When HgZn$_2$Te$_3$ (mercury zinc telluride) [Cc] is calculated with HSE06 + SOC, the undoped Seebeck coefficient (best conducting, 600 K) is -629 μV/K, the undoped Seebeck coefficient (best conducting, 900 K) is -406 μV/K, the undoped Seebeck coefficient (second, 600 K) is -647 μV/K, the undoped Seebeck coefficient (second, 900 K) is -416 μV/K, the undoped Seebeck coefficient (third, 600 K) is -612 μV/K and the undoped Seebeck coefficient (third, 900 K) is -389 μV/K.
When the Ag-Sn-Bi compound AgSn$_2$Bi$_3$ [P3m1] is calculated with r2SCAN+rVV10, the calculated band gap is 0.00 eV.
We ran r2SCAN meta-GGA on ZrTa2Nb2 [R-3m] and found that its nearest neighbours (Ta–Ta) is 2.78 Å, its nearest neighbours (Ta–Nb) is 2.87 Å and its nearest neighbours (Zr–Nb) is 2.90 Å.
When cubic Laves phase SrPd2 [Fd-3m] is calculated with revTPSS, the formation energy is -0.55 eV/atom.
We ran r2SCAN+rVV10 on the Ba-Sr-Au compound Ba$_7$SrAu$_3$ [Cm] and found that its states at Fermi level with spin-orbit coupling is 0.74 per eV per atom.
When the interface between crystalline YZrN$_2$ and Al$_2$O$_3$, with 7 interfacial O atoms per nm² is calculated with r2SCAN meta-GGA (remark: a learned potential made the glass; this method failed its lab check), the effective work function is 6.183 eV.
We ran r2SCAN+rVV10 on Im-3m Fe(110) on Fd-3m TiW(110) [bcc (110)], fit 3 and found that its work of separation is 4.89 J/m², its shortest distance across is 2.34 Å and its contact potential is 0.0177 eV.
When B$_3$PAsSb [P3m1] is calculated with r2SCAN meta-GGA, the mean electron effective mass is 0.30 m_e.
When ScFe$_{10}$Si$_2$ (scandium iron silicide) [Immm] is calculated with r2SCAN meta-GGA, the elastic constant (C44) is 70.0 GPa, the elastic constant (C55) is 77.9 GPa and the elastic constant (C66) is 92.9 GPa.
When CaLa$_2$Te$_4$ (calcium lanthanum telluride) [I-42d] is calculated with r2SCAN+rVV10, the mean Bader charge (Ca) is 1.48 e, the mean Bader charge (La) is 1.71 e and the mean Bader charge (Te) is -1.23 e.
We ran OFR2 on AgSi2As3 [Cc] (remark: doubtful: it includes the strain energy of another functional's geometry) and found that its formation energy is 0.01 eV/atom.
When the (010) face of Na$_2$LiGaAs$_2$ (sodium lithium gallium arsenide) [Cmce] (Na termination above As, from the bulk band edges) is calculated with HSE06 hybrid DFT, the surface ionization energy is 2.96 eV.
When TaAs (tantalum arsenide) [I4$_1$md] is calculated with r2SCAN meta-GGA, the field gradient Vzz (Ta) is 2.89 ×10²¹ V/m², the field gradient's asymmetry (Ta) is 0.82, the quadrupole coupling size (Ta) is 222 MHz, the highest NQR line (Ta) is 44.1 MHz, the field gradient Vzz (As) is 1.93 ×10²¹ V/m² and the field gradient's asymmetry (As) is 0.02. Experimentally, it has a field gradient asymmetry of 0.558 (for Ta, at the Ta site, at 4.2 K, by nuclear quadrupole resonance, on powdered single crystals).
We ran r2SCAN meta-GGA on Mg$_5$Ag$_6$Ge (magnesium silver germanide) [Immm] and found that its interband ε2 (0.5 eV) is 101, its interband ε2 (0.75 eV) is 54, its interband ε2 (1 eV) is 34, its interband ε2 (1.25 eV) is 30, its interband ε2 (1.5 eV) is 27 and its interband ε2 (2 eV) is 18.
We ran r2SCAN+rVV10 on C$_{14}$H$_{24}$Cl$_{12}$MnN$_8$Nb$_6$ [Fm-3m] and found that its site moments (Mn) is 4.23 μB.
When a random substitutional alloy of Cu$_3$AsS$_{1.5}$Se$_{2.5}$ [I-42m] is calculated with HSE06 hybrid DFT, the gaps to the conduction edge at other points (zone-boundary point k = (0.5, 0.5, 0.5)) is 0.48 eV.